{"formula": "2H-MoTe2", "case": "uniaxially strained by -1% along [1-100]", "xc": "rVV10", "lowest optical phonon at the zone centre (negative if imaginary) [cm⁻¹]": 22.73, "mean lattice thermal conductivity at 300 K [W/(m K)]": 14.48, "lattice thermal conductivity across the c axis at 300 K [W/(m K)]": 20.54, "lattice thermal conductivity along the c axis at 300 K [W/(m K)]": 2.377, "mean lattice thermal conductivity at 300 K with a single isotope of each element [W/(m K)]": 15.38, "measured": "unstrained MoTe2 (P63/mmc): thermal conductivity 2.5 W/(m K) (single crystal, along c, 300 K, TDTR), thermal conductivity 19 W/(m K) (single crystal, in the basal plane, 300 K, beam-offset TDTR)"}
{"formula": "CaIn2Se4", "sg": "Fd-3m", "xc": "PET-OMat-S (machine-learned potential)", "lowest optical phonon at the zone centre (negative if imaginary) [cm⁻¹]": 37.25, "mean lattice thermal conductivity at 300 K [W/(m K)]": 1.216, "mean lattice thermal conductivity at 300 K with a single isotope of each element [W/(m K)]": 1.218}
{"formula": "wurtzite BP", "sg": "P63mc", "case": "+1.5% biaxial strain in the (11-20) plane", "xc": "PET-OMAD-S (machine-learned potential)", "lowest optical phonon at the zone centre (negative if imaginary) [cm⁻¹]": 194.1}
{"formula": "Ga2InAlS4Se2", "sg": "P1, #1", "case": "uniaxially strained by +1.6% along [010]", "xc": "r²SCAN", "lowest optical phonon at the zone centre (negative if imaginary) [cm⁻¹]": 46.31}
{"formula": "cubic BaZrO3", "sg": "Pm-3m", "case": "+1.5% shear strain between [110] and [001]", "xc": "PBEsol", "lowest optical phonon at the zone centre (negative if imaginary) [cm⁻¹]": 81.66, "mean electronic relative permittivity": 4.934, "long-wavelength refractive index (mean over directions)": 2.221, "measured": "unstrained BaZrO3 (Pm-3m): electronic permittivity 4"}
{"formula": "NiSi2", "sg": "Fm-3m", "xc": "HISS", "lowest optical phonon at the zone centre (negative if imaginary) [cm⁻¹]": 327.4}
{"formula": "HgZn2Mg3S6", "sg": "P3m1, #156", "xc": "PBEsol", "lowest optical phonon at the zone centre (negative if imaginary) [cm⁻¹]": 25.75}
{"formula": "PbSn2SiO8", "sg": "C2/m, #12", "xc": "PBEsol", "lowest optical phonon at the zone centre (negative if imaginary) [cm⁻¹]": 87.39}